[PET-OMAD-S (machine-learned potential)] monoclinic HfO2 (P21/c): lowest Γ-point phonon frequency excluding acoustic modes (imaginary reported as negative) = 115.2 cm^-1, average linear thermal expansion coefficient at room temperature = 3.785 10⁻⁶/K, Grüneisen parameter at room temperature = 0.701, isobaric heat capacity at room temperature = 57.21 J/(mol K), 298.15 K entropy = 56.34 J/(mol K); vs experiment: linear thermal expansion coefficient 6.1 10⁻⁶/K (monoclinic), heat capacity 60.3 J/(mol K) (298.15 K, evaluated compilation), standard entropy 59.4 J/(mol K) (monoclinic, 298 K)
[PET-OMAD-S (machine-learned potential)] TaMo2B6 (R-3m): average linear thermal expansion coefficient at room temperature = 9.339 10⁻⁶/K, Grüneisen parameter at room temperature = 2.465, isobaric heat capacity at room temperature = 155.97 J/(mol K), 298.15 K entropy = 149.67 J/(mol K)
[PBEsol] ThCr2Si2-type Co2LaSi2 (I4/mmm): lowest Γ-point phonon frequency excluding acoustic modes (imaginary reported as negative) = 155.7 cm^-1, average linear thermal expansion coefficient at room temperature = 8.757 10⁻⁶/K, Grüneisen parameter at room temperature = 1.413, isobaric heat capacity at room temperature = 114.35 J/(mol K), 298.15 K entropy = 133.85 J/(mol K)
[PBEsol] L21 AlCu2Ti: lowest Γ-point phonon frequency excluding acoustic modes (imaginary reported as negative) = 146.0 cm^-1, average linear thermal expansion coefficient at room temperature = 11.47 10⁻⁶/K, Grüneisen parameter at room temperature = 1.751, isobaric heat capacity at room temperature = 94.56 J/(mol K), 298.15 K entropy = 121.32 J/(mol K)
[PET-OMAD, quasi-harmonic to first order, at constant pressure, on a structure that the potential relaxed and DFT didn't] Cu2In3Sn (Fmm2): constant-pressure heat capacity at room temperature from a machine-learning potential = 155.4 J/(mol K)
[PBEsol, quasi-harmonic to first order, at constant pressure, with the electrons' part, if any] LaRh (Pm-3m): isobaric heat capacity Cp at room temperature (PBEsol) = 51.0 J/(mol K)
[PET-OMAD-S (machine-learned potential)] ordered Si0.25Ge0.75O2 (Immm): average linear thermal expansion coefficient at room temperature = 5.643 10⁻⁶/K, Grüneisen parameter at room temperature = 1.265, isobaric heat capacity at room temperature = 50.34 J/(mol K), 298.15 K entropy = 38.40 J/(mol K)
[PET-OMAD-S (machine-learned potential)] hexagonal HfB2: average linear thermal expansion coefficient at room temperature = 4.811 10⁻⁶/K, Grüneisen parameter at room temperature = 1.135, isobaric heat capacity at room temperature = 50.61 J/(mol K), 298.15 K entropy = 45.93 J/(mol K); vs experiment: linear thermal expansion coefficient 5.26 10⁻⁶/K (AlB2 type, 298 to 773 K), heat capacity 49.45 J/(mol K) (AlB2 type), standard entropy 10.2 cal/(mol K) (298 K)
[PET-OMAD-S (machine-learned potential)] Bi2Mg2Ca (P-3m1), at a pressure of 4 GPa: lowest Γ-point phonon frequency excluding acoustic modes (imaginary reported as negative) = 63.69 cm^-1, average linear thermal expansion coefficient at room temperature = 11.94 10⁻⁶/K, linear thermal expansivity normal to the c-axis at room temperature = 11.52 10⁻⁶/K, linear thermal expansivity along c at room temperature = 12.80 10⁻⁶/K, Grüneisen parameter at room temperature = 1.273, isobaric heat capacity at room temperature = 119.65 J/(mol K)
[r2SCAN, harmonic, at constant volume] NiWB2 (P21/m): harmonic heat capacity CV at 298 K (r2SCAN) = 74.0 J/(mol K)
[PBEsol] delafossite AlCuO2 (R-3m): lowest Γ-point phonon frequency excluding acoustic modes (imaginary reported as negative) = 154.8 cm^-1, average linear thermal expansion coefficient at room temperature = 6.591 10⁻⁶/K, linear thermal expansivity normal to the c-axis at room temperature = 9.096 10⁻⁶/K, linear thermal expansivity along c at room temperature = 1.580 10⁻⁶/K, Grüneisen parameter at room temperature = 1.159, isobaric heat capacity at room temperature = 71.36 J/(mol K); vs experiment: linear thermal expansion coefficient 4.1 10⁻⁶/K (delafossite, along c), linear thermal expansion coefficient 4.1 10⁻⁶/K (delafossite, along c, 298 to 1273 K)
[PET-OMAD-S (machine-learned potential)] In2AlP2As (I-4m2): lowest Γ-point phonon frequency excluding acoustic modes (imaginary reported as negative) = 53.27 cm^-1, average linear thermal expansion coefficient at room temperature = 4.041 10⁻⁶/K, Grüneisen parameter at room temperature = 0.526, isobaric heat capacity at room temperature = 135.24 J/(mol K), 298.15 K entropy = 186.96 J/(mol K)
[PBEsol, quasi-harmonic to first order, at constant pressure, with the electrons' part, if any] Ag3CuScDy (P4mm): isobaric heat capacity Cp at room temperature (PBEsol) = 150.0 J/(mol K)
[PET-OMAD-S (machine-learned potential)] Heusler InPd2Y: lowest Γ-point phonon frequency excluding acoustic modes (imaginary reported as negative) = 78.30 cm^-1, average linear thermal expansion coefficient at room temperature = 16.21 10⁻⁶/K, Grüneisen parameter at room temperature = 2.504, isobaric heat capacity at room temperature = 100.76 J/(mol K), 298.15 K entropy = 174.28 J/(mol K)
[PBEsol] W: average linear thermal expansion coefficient at room temperature = 4.391 10⁻⁶/K, Grüneisen parameter at room temperature = 1.694, isobaric heat capacity at room temperature = 24.19 J/(mol K), 298.15 K entropy = 33.01 J/(mol K); vs experiment: linear thermal expansion coefficient 4.5 10⁻⁶/K (α, bcc), Grüneisen parameter 1.62 (bcc, 298 K, from expansion, compressibility and heat capacity), heat capacity 24.27 J/(mol K) (bcc, 298.15 K), standard entropy 32.6 J/(mol K) (298.15 K, evaluated compilation)
[a learned potential, harmonic, on a structure that the potential relaxed and DFT didn't] Ag2HgF4 (P43212): MLIP ratio of the top to the bottom of the first phonon gap (1 if gapless) = 1.17, MLIP zero-point energy E_ZPE = 31.3 meV atom⁻¹, vibrational entropy at 298 K from a machine-learning potential = 270.2 J/(mol K)